First-principles data

At the HSE06 level, Y3BiO7 (Cmcm) (remark: doubtful: it includes the strain energy of another functional's geometry) shows a formation energy of -2.88 eV per atom.

According to r2SCAN, Nb2Ti2C3 (C2/m, monoclinic) has an incompressibility of 220 GPa.

At the r2SCAN level, ZnCuRu (P4/nmm, tetragonal) shows a ρλ along the worst axis of 20.7 ×10⁻¹⁶ Ω m².

At the r2SCAN with spin–orbit coupling level, MnCu3S4 (P-43m, cubic) shows a Cu orbital magnetic moment (spin quantization axis along c) of 0.010 μB and a m_orb(Cu) for M ∥ a of 0.006 μB.

At the TM level, SnNiNb (F-43m, cubic) shows an average volume per atom of 17.5 Å³/atom.

According to MACE-MPA-0+D3(BJ) (machine-learned potential), GaKC2O6 (R-3, rhombohedral) has an incompressibility of 60 GPa.

According to r2SCAN with HSE06 band edges, a RhSi/Si(110) stack, with C segregation (remark: this method failed its lab check) has an Ec − EF at the interface of 0.64 eV and an EF − Ev at the interface of 0.48 eV.

At the RPA+ on HSE06's orbitals level, the N–vacancy pair moving on the O sublattice in bixbyite Sc2O3 (q = +1) (remark: this method missed its lab check) shows a migration energy barrier for 3D percolation of 1.69 eV.

According to r2SCAN+rVV10, ulexite (NaCaB5O6(OH)6·5H2O) has an average volume per atom of 8.2 Å³/atom. Experiment gives it a volume of 8.61 Å³/atom (diffraction).

At the r2SCAN+rVV10 level, the AuS2Br (010) surface (C222_1, orthorhombic) shows a specific surface energy of 0.12 J/m^2.

According to r2SCAN+rVV10, CuYGe (P6_3/mmc, hexagonal) has an average volume per atom of 18.9 Å³/atom.

According to r2SCAN, MgSnP2 (P-4m2) has an average volume per atom of 24.9 Å³/atom.

At the r2SCAN level, As2O5 (C2/c, monoclinic) shows a mean As-site bond distance (CN = 6) of 1.947 Å.

According to r2SCAN, ZnRh5Y6 (Immm, orthorhombic) has an imaginary part of the dielectric constant due to interband transitions at 3 eV of 9.2 and an imaginary part of the dielectric constant due to interband transitions at 5 eV of 8.7.

According to r2SCAN, KAsO2 (Pbcm, orthorhombic) (at 300 K) has a phononic part of the thermal conductivity for heat flow along the crystallographic a axis of 0.77 W/(m K), a lattice contribution to the b-axis thermal conductivity of 1.5 W/(m K) and a c-axis phonon thermal conductivity kph of 5.2 W/(m K).

At the PBEsol+U level, SrWF6 (P312) shows a Voigt–Reuss–Hill shear modulus of 10.21 GPa, a VRH Young's modulus of 27.21 GPa, a C11 of 29.66 GPa, a C12 of 19.85 GPa, a C13 of 26.96 GPa and a C33 of 58.09 GPa.